Simulation summary

Calculations on Zr2ScP (space group Cmcm, no. 63) with r²SCAN yield a computed band gap of 0.00 eV.
With r²SCAN, we obtain for In3Y3Sb2O14 (space group C2/m, no. 12) a computed band gap of 2.79 eV.
With r²SCAN0, we obtain for Ba2RbP5O15 (space group Pc, no. 7) a computed band gap of 8.32 eV.
With GW (G₀W₀@r²SCAN), we obtain for beta-HfNBr (space group R-3m) a computed band gap of 3.01 eV.
Calculations on CoGe (space group P63/mmc, no. 194) (started as wurtzite) with LDA yield a computed band gap of 0.00 eV. As measured, CoGe (P213) has a band gap of 0 eV (metallic, no gap).
Calculations on RbKGa2F8 (space group I-4) with HSE yield a computed band gap of 8.20 eV.
Calculations on AgInO5As (space group P-1, no. 2) with HSE06+D3 yield a computed band gap of 2.37 eV.
With WC, we obtain for Ga3PdPt2LaCa2 (space group Amm2, no. 38) a computed band gap of 0.00 eV.
Calculations on a (100)-oriented PdKCsH4 surface (space group I-4m2, no. 119) (15.2 Å film) with r²SCAN yield a computed band gap of 2.81 eV.
With HSE, we obtain for Cu2SiTe4 (space group I-42m, no. 121) a computed band gap of 0.00 eV.
With HSE06 with spin-orbit coupling, we obtain for chalcopyrite InAgSe2 a computed band gap of 0.85 eV. Measurements on InAgSe2 (I-42d) find a band gap of 1.24 eV (chalcopyrite, 300 K).
With HSE, we obtain for AuSbF6 (space group Fm-3m) a computed band gap of 2.07 eV.
With r²SCAN+D3(BJ), we obtain for MoH3F3 (space group R3m, no. 160) (at 4 GPa) a computed band gap of 2.99 eV.
Calculations on C14H20CoCuN4O12 (space group P-1, no. 2) with r²SCAN+rVV10 yield a computed band gap of 1.21 eV.
With MVS, we obtain for In2AuNi2 (space group P3m1, no. 156) a computed band gap of 0.00 eV.
Calculations on Al5Fe (space group P-62m, no. 189) (no spin) with LDA yield a computed band gap of 0.00 eV.
With HSE, we obtain for PtLaSb (space group P63/mmc, no. 194) a computed band gap of 0.00 eV.
Calculations on MoNiNaO5F (space group P-1, no. 2) (no spin) with r²SCAN+U yield a computed band gap of 0.00 eV.
With HSE12s, we obtain for Zr10NbW (space group P-1) a computed band gap of 0.00 eV.
Calculations on Rb2Ca2SbBi (space group P4mm, no. 99) (on the lattice of K2Ca2SbBi) with GGA-PBEsol yield a computed band gap of 1.43 eV.
Calculations on Fe2(SeO3)3·H2O (space group P21/c) with HSE yield a computed band gap of 3.60 eV.
With HISS, we obtain for a (100)-oriented Ga2Zn2Sc surface (space group I4/mmm, no. 139) (7.8 Å film) a computed band gap of 0.00 eV.
With GW (G₀W₀@r²SCAN), we obtain for Al2GaSb3 (space group I-4m2, no. 119) (at 1 GPa) a computed band gap of 1.55 eV.
Calculations on LuMoO4 (space group P2/c) with r²SCAN yield a computed band gap of 0.33 eV.
With r²SCAN, we obtain for PbZnCa (space group P63/mmc, no. 194) a computed band gap of 0.00 eV.
Calculations on PaCa2Na3S6 (space group C2/m, no. 12) with HSE yield a computed band gap of 3.46 eV.
With HSE, we obtain for InZnYTe3 (space group Pnma, no. 62) a computed band gap of 1.49 eV.
Calculations on ScCuSe2 (space group P2/m, no. 10) with HSE yield a computed band gap of 1.23 eV.
Calculations on MoAmN3 (space group C2/c, no. 15) with HSE yield a computed band gap of 1.36 eV.
With HSE, we obtain for Be2ZnCl6 (space group C2/c, no. 15) a computed band gap of 6.53 eV.
With evGW0, we obtain for HfSr6O8 (space group Fm-3m, no. 225) a computed band gap of 6.10 eV.
Calculations on KSrNpO4 (space group I4mm) with r²SCAN yield a computed band gap of 0.64 eV.